Calculated properties

Crystal	Symmetry	experiment	Method	Result
Pd2PtBi	Pmma	-	r2SCAN meta-GGA	energy above hull 36 meV/atom; cohesive energy 4.21 eV/atom; states at Fermi level 0.39 per eV per atom; unenhanced Sommerfeld coefficient 3.72 mJ/(mol K²); density 14.67 g/cm³; formation energy with spin-orbit coupling -0.090 eV/atom
Y2Rh5ZnGa2	P4/mbm	-	r2SCAN meta-GGA	energy above hull 53 meV/atom; cohesive energy 5.02 eV/atom; states at Fermi level 0.44 per eV per atom; unenhanced Sommerfeld coefficient 10.3 mJ/(mol K²); density 9.08 g/cm³
Yb3Pd2Ga9	Immm	-	r2SCAN meta-GGA	energy above hull 0.0 meV/atom; cohesive energy 3.51 eV/atom; states at Fermi level 0.56 per eV per atom; unenhanced Sommerfeld coefficient 18.5 mJ/(mol K²); density 9.00 g/cm³; formation energy with spin-orbit coupling -0.670 eV/atom
Ti4Cr2In3C3	C2/c	-	r2SCAN meta-GGA	energy above hull 97 meV/atom; cohesive energy 5.16 eV/atom; states at Fermi level 0.40 per eV per atom; unenhanced Sommerfeld coefficient 11.3 mJ/(mol K²); density 6.50 g/cm³
Ca3RhZn	Pmmn	-	r2SCAN meta-GGA	energy above hull 36 meV/atom; cohesive energy 2.95 eV/atom; states at Fermi level 0.51 per eV per atom; unenhanced Sommerfeld coefficient 6.00 mJ/(mol K²); density 3.62 g/cm³
BaSr7Cu4Co4O24	Cm	-	r2SCAN+U	energy above hull 118 meV/atom; states at Fermi level 0.47 per eV per atom; unenhanced Sommerfeld coefficient 44.0 mJ/(mol K²); density 5.93 g/cm³
CaNi2Sn2	P4/nmm	-	r2SCAN meta-GGA	energy above hull 20 meV/atom; cohesive energy 3.98 eV/atom; states at Fermi level 0.53 per eV per atom; unenhanced Sommerfeld coefficient 6.25 mJ/(mol K²); density 6.66 g/cm³; formation energy with spin-orbit coupling -0.394 eV/atom
Ni2As3	R-3c	-	r2SCAN meta-GGA	energy above hull 87 meV/atom; cohesive energy 3.78 eV/atom; states at Fermi level 0.46 per eV per atom; unenhanced Sommerfeld coefficient 5.40 mJ/(mol K²); density 7.24 g/cm³
Rb2SbBr6 (rubidium hexabromoantimonate(IV))	Fm-3m	-	r2SCAN+rVV10	energy above hull 0.0 meV/atom; cohesive energy 2.75 eV/atom; states at Fermi level 0.34 per eV per atom; unenhanced Sommerfeld coefficient 7.20 mJ/(mol K²); density 4.30 g/cm³; formation energy with spin-orbit coupling -1.259 eV/atom
Th (thorium)	Fm-3m	cohesive energy = 602 kJ/mol (standard enthalpy of atomisation), Sommerfeld coefficient = 4.32 mJ/(mol K²) (α, A1), density = 11.7 g/cm³ (fcc, 293 K)	r2SCAN meta-GGA	energy above hull 0.0 meV/atom; cohesive energy 5.94 eV/atom; states at Fermi level 1.16 per eV per atom; unenhanced Sommerfeld coefficient 2.72 mJ/(mol K²); density 12.04 g/cm³; formation energy with spin-orbit coupling -0.008 eV/atom
IrS4	P21/c	-	r2SCAN+rVV10	energy above hull 57 meV/atom; cohesive energy 4.26 eV/atom; states at Fermi level 0.45 per eV per atom; unenhanced Sommerfeld coefficient 5.35 mJ/(mol K²); density 5.72 g/cm³; formation energy with spin-orbit coupling -0.279 eV/atom
TiAgAuZn	F-43m	-	r2SCAN meta-GGA	energy above hull 88 meV/atom; cohesive energy 3.32 eV/atom; states at Fermi level 0.46 per eV per atom; unenhanced Sommerfeld coefficient 4.32 mJ/(mol K²); density 10.8 g/cm³; formation energy with spin-orbit coupling -0.232 eV/atom
SrPd2As2	P4/nmm	SrPd2As2 (I4/mmm): Sommerfeld coefficient = 6.45 mJ/(mol K²) (at low temperatures, from the normal-state heat capacity, on a single crystal)	r2SCAN meta-GGA	energy above hull 8 meV/atom; cohesive energy 3.98 eV/atom; states at Fermi level 0.48 per eV per atom; unenhanced Sommerfeld coefficient 5.65 mJ/(mol K²); density 7.48 g/cm³
Pd2Al5	C2/c	-	r2SCAN meta-GGA	energy above hull 43 meV/atom; cohesive energy 4.27 eV/atom; states at Fermi level 0.21 per eV per atom; unenhanced Sommerfeld coefficient 3.43 mJ/(mol K²); density 5.20 g/cm³
ScVSb	Pnma	-	r2SCAN meta-GGA	energy above hull 104 meV/atom; cohesive energy 4.39 eV/atom; states at Fermi level 0.50 per eV per atom; unenhanced Sommerfeld coefficient 3.54 mJ/(mol K²); density 5.93 g/cm³; formation energy with spin-orbit coupling -0.641 eV/atom
Ac3Mg2TcO9	P-3m1	-	r2SCAN meta-GGA	energy above hull 0.0 meV/atom; cohesive energy 6.11 eV/atom; states at Fermi level 0.31 per eV per atom; unenhanced Sommerfeld coefficient 11.1 mJ/(mol K²); density 8.42 g/cm³; formation energy with spin-orbit coupling -3.054 eV/atom